Simulation summary

Experimentally, CuBr (zinc blende, F-43m) at ambient pressure has a band gap of 3.05 eV (298 K). Within B3LYP, gamma-CuBr in F-43m (at 0.5 GPa) is found to have a calculated smallest direct gap of 1.892 eV.
Experiment gives LaSe (Fm-3m) a volume of 27.65 Å³/atom (diffraction). B1 LaSe was studied in DFT-r2SCAN, where its volume equals 28 Å³/atom.
A sheet of WSeTe in P-3m1 (4 layers) was studied in PBE+D3(BJ), where its cleavage energy equals 0.7 J/m2.
Within DFT-PBEsol, ErS2 in P21/c is found to have a formation energy of -1.8 eV/atom.
RhTe in P63/mmc was studied in r²SCAN+rVV10, where its density equals 9.69 g/cm³, its energy above competing phases equals 50 meV/atom, its cohesive energy equals 4.52 eV/atom and its states at Fermi level equals 0.57 per eV per atom.
In experiments on unstrained CdS (F-43m), the volume is 24.81 Å³/atom (diffraction). cubic CdS in F-43m ((001) in-plane biaxial strain of +1.2%) was studied in Stillinger-Weber (force field), where its volume equals 25 Å³/atom.
Heusler LiNi2Sn was studied in DFT-r2SCAN, where its density of states within about 0.2 eV of the Fermi level equals 0.603 states/eV per atom and its mean Fermi velocity equals 5.385 10⁵ m/s.
Experimentally, Sn (Fd-3m) has a density of 5.77 g/cm³ (α (gray), 293 K) and a = 6.489 Å (α, diamond, below 13 C). alpha-Sn in Fd-3m was studied in DFT-PBEsol, where its density equals 5.636 g/cm³, its mean distance to the nearest neighbour equals 2.832 Å, its lattice constant a equals 6.541 Å and its shortest distance from Sn to another atom equals 2.832 Å.
As measured, FeSO4 (Pnma) has a volume of 11.81 Å³/atom (293 K, diffraction). Within DFT-r2SCAN, α-FeSO4 in Cmcm is found to have a volume of 12 Å³/atom.
Within r²SCAN+rVV10, (CH6N3)(BF4) in R3m is found to have a density of 1.89 g/cm³, an energy above competing phases of 6 meV/atom and a cohesive energy of 4.41 eV/atom.
U2Si in P-3m1 was studied in DFT-r2SCAN, where its density equals 13.60 g/cm³, its cohesive energy equals 5.24 eV/atom and its states at Fermi level equals 1.813 per eV per atom.
Within PET-OMat-S (machine-learned potential), PtCu3 in Pm-3m (+1.2% uniaxial strain along [001]) is found to have a lowest optical phonon at the zone centre (negative if imaginary) of 133.7 cm⁻¹.